Calculated properties

- Mo(110)–monolayer GeSe interface: r²SCAN+rVV10 (remark: the sheet didn't stay whole) rigid work of separation 4.325 J/m², vertical separation dz at the interface 2.17 Å, contact work function 4.668 eV, vacuum level shift on adding the 2D layer 0.318 eV
- IP₂₁Rb₄ (Cmcm, no. 63), (110)-oriented surface, top layer a half-occupied layer of P, then I, from the bulk band edges: r²SCAN+rVV10 surface EA 3.5 eV
- LiPaS₅Sn₂ (Cmc2₁, no. 36): r²SCAN+rVV10 ⟨q_Bader⟩(Li) 0.89 e, ⟨q_Bader⟩(Pa) 2.32 e, ⟨q_Bader⟩(Sn) 1.08 e, ⟨q_Bader⟩(S) -1.07 e
- lithium orthoniobate (Li₃NbO₄) (C2/m, no. 12): r²SCAN bulk modulus B 101 GPa
- MoO3 (Pc): r²SCAN+rVV10 and r²SCAN Fröhlich electron-phonon coupling parameter for holes 3.91, E_bind of the hole polaron 297 meV, average LO phonon energy 72 meV
- HfO₄Sn (Cmmm, no. 65), under an applied pressure of 6 GPa: PET-MAD-S 1.6 (machine-learned potential) lowest zone-center optical phonon frequency (negative if imaginary) 98.71 1/cm, directionally averaged lattice thermal conductivity κL at 300 K 32.33 W/mK, average κL at 300 K (isotopically pure) 32.95 W/mK
- Dion–Jacobson layered perovskite Ba₂CsNb₃O₁₀: r²SCAN ωLO,max 947 1/cm
- monoclinic ZrO2 (P21/c), Si on Zr's site next to a vacancy of O: PBE0 (2+/0) transition level above the valence band 4.42 eV, (0/-) acceptor level above the valence band 4.91 eV, (-/2-) double acceptor level above the valence band 5.41 eV
- CdMg₂O₄Sn (Imm2, no. 44): GW (G0W0@r²SCAN) calculated VBM–CBM gap 1.8 eV
- BaCuMgF7 (P21/c), at 600 K: r²SCAN a-axis lattice thermal conductivity of a single 100 nm grain 1.2 W/mK, lattice thermal conductivity along the b axis within a single 100 nm grain 1.3 W/mK, κL ∥ c (within one 100 nm grain) 1.3 W/mK
- Co₃NaNiO₈ (C2/m, no. 12): r²SCAN+U Ni quadrupolar coupling magnitude 5.87 MHz, position of the highest-frequency peak in the nickel NQR spectrum 2.93 MHz
- Bi₂CuZr₆ (P6̄2m, no. 189): r²SCAN absorption cross section per particle volume (C_abs/V) for a small sphere immersed in water, 400 to 700 nm 14 μm²/μm³, absorption cross section per particle volume (C_abs/V) for a small sphere immersed in water, 700 to 1350 nm 5.0 μm²/μm³
- C₂N₄SrZn (Cmcm, no. 63): r²SCAN principal component of the electric field gradient at the strontium site -6.40 ×10²¹ V/m², EFG asymmetry parameter η at the Sr site 0.83, Sr quadrupolar coupling magnitude 47.2 MHz, position of the highest-frequency peak in the strontium NQR spectrum 7.41 MHz, principal component of the electric field gradient at the zinc site -2.68 ×10²¹ V/m², EFG asymmetry parameter η at the Zn site 0.67
- CaMgSe2 (R-3m), F on Se's site: r²SCAN with HSE06 band edges no. of unpaired electrons for defect charge +1 0.00, no. of unpaired electrons for defect charge 0 1, no. of unpaired electrons for defect charge -1 0.00
- Ga₂LiNbO₆ (C2/c, no. 15): r²SCAN average Bader volume of Li 3.1 Å^3, average Bader volume of Ga 8.6 Å^3, average Bader volume of Nb 9.0 Å^3, average Bader volume of O 13.9 Å^3
- Pb4Zr3TiO12 (Pm): r²SCAN distance to the convex hull 31 meV per atom, atomization energy per atom 6.02 eV/atom, ρ 7.84 g/cc, formation energy with SOC -2.601 eV/atom
- calcium azide (Ca(N₃)₂) (Fddd, no. 70): r²SCAN shear modulus 26 GPa, elastic modulus (E) 67 GPa
- HfO2 (Pbca), holes: HSE06 with spin–orbit coupling Seebeck coefficient (1e+18 cm⁻³ doping, 900 K) 780 uV/K, Seebeck coefficient (1e+19 cm⁻³ doping, 900 K) 582 uV/K, Seebeck coefficient (1e+20 cm⁻³ doping, 900 K) 383 uV/K, Seebeck coefficient (1e+21 cm⁻³ doping, 900 K) 184 uV/K
- bismuth thiophosphate (BiPS₄) (Ibca, no. 73), oxygen replacing sulfur, 16f position, fractional coordinates 0.24, 0.17, 0.09, synthesis conditions most favouring the defect: r²SCAN+rVV10 with HSE06 band edges formation energy ΔEf with the Fermi level at the center of the bandgap 0.37 eV
- ScIn(BO3)2 (R-3), interstitial H, in the growth that favours it most: r²SCAN with HSE06 band edges formation energy at the VBM for charge state +1 -1.72 eV, formation energy at the VBM for charge state -1 6.41 eV
- AsGeNb (P4/nmm, no. 129): r²SCAN shear modulus 92 GPa, elastic modulus (E) 229 GPa
- disilicon dinitride oxide (Si₂N₂O) (Cmc2₁, no. 36), (001) biaxial strain, ε = +3%: GGA-PBEsol lowest zone-center optical phonon frequency (negative if imaginary) 189.3 1/cm, directionally averaged lattice thermal conductivity κL at 300 K 99.92 W/mK, average κL at 300 K (isotopically pure) 101.7 W/mK
- cubic perovskite ETO: r²SCAN C11 365 GPa, C12 111 GPa, C44 107 GPa [observed: C11 307.2 GPa (cubic perovskite, single crystal, 288 K, resonant ultrasound spectroscopy), C12 107.1 GPa (at 288 K, by resonant ultrasound spectroscopy, on a single crystal), C44 116.3 GPa (cubic perovskite, single crystal, 288 K, resonant ultrasound spectroscopy)]
- Ba2CuScO4 (P4/mmm), electrons: r²SCAN with spin–orbit coupling (S²σ/τ)_max at T = 300 K 11 ×10¹⁰ W/(m K² s), (S²σ/τ)_max at T = 600 K 28 ×10¹⁰ W/(m K² s), (S²σ/τ)_max at T = 900 K 42 ×10¹⁰ W/(m K² s)